Formula  Symmetry  System  Theory  Remark  Result  measured
cubic CrMo₂Ta  F4̄3m, #216  -  r2SCAN  -  reflectance at 450 nm 60 %; reflectance at 550 nm 58 %; reflectance at 633 nm 59 %; reflectance at 650 nm 59 %  -
Ti5CuSb3  P63/mcm  -  r2SCAN  -  calculated density 7.05 g/cm^3; formation energy with respect to competing phases -33 meV/atom; cohesion energy 4.43 eV/atom; DOS at EF 0.53 per eV per atom  -
rhombohedral BCl₂O₃RbZn₂  R32, #155  at 300 K  r2SCAN  -  frequency at which the normalised accumulated lattice thermal conductivity reaches 50% 52 cm⁻¹; frequency at which the normalised accumulated lattice thermal conductivity reaches 90% 166 cm⁻¹  -
orthorhombic AgCTh₃  Cmcm, #63  -  r2SCAN  -  formation energy from the elements -0.24 eV/atom  -
cubic Ni₃Se₄V  P4̄3m, #215  point defect Nᵢ⁰, 32-atom cell  HSE06  -  density of electronic states g(E) within roughly 0.4 eV on either side of the Fermi level 0.454 states/eV per atom  -
Y on a ZnTe(110) substrate  -  -  r2SCAN  -  interface energy per unit area -2.12 J/m²  -
Pm-3n V3Sb(110) on P21/c La2SiO5(100)  -  -  r²SCAN+rVV10  this method failed a lab check: work of separation  interfacial work of separation 1.86 J/m²  -
zinc-blende BeSe  F-43m  -  r²SCAN+rVV10  -  formation energy from the elements -0.94 eV/atom  -
tetragonal S  I4/mmm, #139  at 3 GPa  HSE06+D3(BJ)  -  density of electronic states g(E) within roughly 0.2 eV on either side of the Fermi level 0.233 states/eV per atom; average band velocity magnitude at EF 11.93 10⁵ m/s  -
orthorhombic B₂PdRh₄  Ima2, #46  -  r2SCAN  -  average Bader charge of Rh -0.10 e; average Bader charge of Pd -0.13 e; average Bader charge of B 0.27 e  -
orthorhombic Al₂AuTi₃  Cmmm, #65  -  r2SCAN  -  net magnetization 0.00 Bohr magnetons per atom  -
monoclinic Cl₄FFr  C2/m, #12  -  r²SCAN+rVV10  -  formation energy relative to the convex hull 73 meV/atom; calculated density 3.21 g/cm^3; formation enthalpy with spin-orbit coupling -1.068 eV/atom  -
tetragonal Al₃Ba₂In₄Zn  P4̄m2, #115  -  r2SCAN  -  absolute value of the nuclear quadrupole coupling constant of zinc 10.6 MHz; highest pure quadrupole resonance frequency of zinc 3.17 MHz  -
tetragonal CoNi₃Sc₂Si₄  P4̄m2, #115  -  r2SCAN  -  intraband plasma frequency 3.49 eV; Fermi-surface rms average of vF 3.86 ×10⁵ m/s; ρ0 × λ 16.6 ×10⁻¹⁶ Ω m²; minimum plasma frequency 3.24 eV; largest intraband plasma frequency 3.61 eV; ρ0λ along the best axis 15.5 ×10⁻¹⁶ Ω m²  -
trigonal Al₃As₂InN₂  P3m1, #156  -  PBEsol  -  minimum optical phonon frequency ω_min at the Γ point (imaginary modes negative) 50.41 cm⁻¹  -
tetragonal Au₄Fe  I4/mmm, #139  -  r2SCAN  -  C11 202 GPa; C12 120 GPa; C13 138 GPa; C33 174 GPa; C44 31.9 GPa; C66 18.9 GPa  -
orthorhombic AsGa₃NP(100) surface  Imm2, #44  7.4 Å film  MGGAC  -  valence band maximum below the vacuum level 5.29 eV  -
hexagonal Ba₃PSb₂  P6̄2m, #189  -  r²SCAN + spin-orbit coupling  The undoped crystal's own electrons and holes change the coefficient by 10 μV/K or more up to 10¹⁹ per cm³ at 600 K and up to 10²⁰ at 900 K, and the second set's often at heavier doping and lower temperature too. Those values, of which some even have their sign reversed, hang on the gap, and on giving electrons and holes the same relaxation time. r2SCAN usually makes a gap too narrow. HSE06 gives these bands a gap of 0.62 eV  intrinsic a-axis conductivity normalised by the relaxation time τ at 300 K 0.00029 ×10¹⁸ per Ω m s; intrinsic a-axis conductivity normalised by the relaxation time τ at 600 K 0.032 ×10¹⁸ per Ω m s; intrinsic a-axis conductivity normalised by the relaxation time τ at 900 K 0.17 ×10¹⁸ per Ω m s; undoped conductivity σ along lattice vector c divided by scattering time τ at 300 K 0.0030 ×10¹⁸ per Ω m s; undoped conductivity σ along lattice vector c divided by scattering time τ at 600 K 0.41 ×10¹⁸ per Ω m s; undoped conductivity σ along lattice vector c divided by scattering time τ at 900 K 2.9 ×10¹⁸ per Ω m s  -
monoclinic Cs₂F₃MnO₄S  P2₁/c, #14  -  r²SCAN+U  -  bandgap pressure coefficient αP 0.5 meV/GPa; calculated volume deformation potential of the band gap aV -0.01 eV; calculated derivative of the smallest direct gap with respect to ln V -0.16 eV; slope of ln(magnetic moment) vs. ln(volume) 0.08; hydrostatic bulk modulus 29.2 GPa  -
CaSnO3  Pnma  Cl on O's site, site 4c at 0.46 0.25 0.6  r²SCAN with HSE06 band edges  further charges may be stable  (+/0) CTL above the VBM 4.16 eV; donor ionization energy (+/0) 0.02 eV  -
Er₃Si₅ on a 6H-SiC(0001̄) substrate  -  -  r2SCAN  -  interface energy per unit area 1.22 J/m²  -
Li2MgGeO4  Pc  -  HSE06  -  calculated Eg 5.90 eV  Li2MgGeO4 (orthorhombic Pmn2_1, Pmn21): band gap = 5.47 eV (powder, 300 K, diffuse reflectance spectroscopy)
monoclinic Ga₂PdRh  C2/m, #12  -  r2SCAN  -  Rh–Ga nearest-neighbor distance 2.60 Å; Pd–Ga nearest-neighbor distance 2.61 Å  -
La5Ga2Bi  I4/mcm  -  r2SCAN  -  Bader volume averaged over La sites 28.5 Å^3; Bader volume averaged over Ga sites 33.5 Å^3; Bader volume averaged over Bi sites 45.5 Å^3  -
tetragonal BaIn₂O₄  I4₁/amd, #141  on the lattice of BaAu2O4  HSE06  -  calculated Eg 3.16 eV  unstrained BaIn2O4 (monoclinic, P21/c): band gap = 2.8 eV (powder, diffuse reflectance)
HgGa2Se2  R-3m  -  HSE06  -  calculated smallest direct band-gap energy Eg,dir 1.70 eV; calculated E_gap with SO coupling 1.66 eV  -
amorphous Ga2O3  -  Nb on Ga's site, mean over sites, Fermi level at the valence band's top, against bcc Nb and α-Ga  r2SCAN  the same calculation in HSE06 failed its lab check; a learned potential made the glass  formation energy in charge state +2 -5.52 eV; formation energy in charge state +1 -3.02 eV; formation energy in charge state 0 -0.06 eV; formation energy in charge state -1 3.26 eV  -
tetragonal AuNiTaTi(110) surface  P4mm, #99  6.7 Å film  PBEsol  -  work function 4.49 eV  -
rhombohedral MnO₆Sn₂Zn  R3, #146  -  r²SCAN+U and HSE06  -  highest electromechanical coupling k² in the thickness-shear mode 1.0 %; largest effective transverse piezoelectric coefficient of a clamped film 0.24 C/m²; max. energy harvesting FoM 0.55 GPa  -
monoclinic Al₂H₄O₉Si₂  Cc, #9  -  r²SCAN + spin-orbit coupling  -  r2SCAN Eg w/ SOC 5.85 eV  -
PbCd4S5  I4/mmm  -  N12  -  volume per atom 21.1 A^3/atom  -
rhombohedral AsBi₃  R3m, #160  -  r²SCAN+rVV10  -  volume per atom 31.6 A^3/atom  -